First-principles data

pilsenite (Bi4Te3) [R-3m] was studied in HSE06 with spin-orbit coupling, where its SOC-included electronic gap at the HSE06 level equals 0.00 eV.
Li3Ca [Pm-3m] was studied in GGA-PBEsol, where its theoretical density equals 0.952 g/cm³, its average distance from each atom to its closest neighbor equals 3.349 Å, its cell length a equals 4.736 Å, its average nearest-neighbor distance around Ca (CN = 12) equals 3.349 Å and its average nearest-neighbor distance around Li (CN = 12) equals 3.349 Å.
Within HSE06 hybrid DFT, Li7ONTe [Ima2] is found to have a theoretical minimum direct band gap of 3.74 eV and a theoretical band gap including spin-orbit coupling of 3.51 eV.
VI3 [Fddd] was studied in r2SCAN+rVV10, where its theoretical density equals 5.14 g/cm³ and its atomization energy per atom equals 3.03 eV per atom. Measurements on VI3 (R-3) find a density of 5.2 g/cm³ (X-ray density).
Li4CuCl5 [C2/m] was studied in r2SCAN meta-GGA, where its theoretical density equals 2.68 g/cm³, its energy above the convex hull of competing phases equals 45 meV atom⁻¹ and its atomization energy per atom equals 3.40 eV per atom.
Within HSE06@PBE, FeSi-type ruthenium monosilicide (remark: doubtful: the step to a band edge, which was taken from another method's bands, may not hold here) is found to have a theoretical minimum direct band gap of 0.409 eV. As measured, it has a band gap of 0.26 eV (electrical transport).
Within r2SCAN+rVV10, Cr2OBr2 [Fddd] is found to have a max. atomic moment of 3.05 μ_B, a volume magnetization μ0M of 0.00 T and an energy by which FM order is favored over the best competing order of -62 meV per magnetic atom.
Ti2Ag [I4/mmm] ((001) biaxial strain, ε = +3%) was studied in GGA-PBEsol, where its theoretical band-gap energy equals 0.0 eV.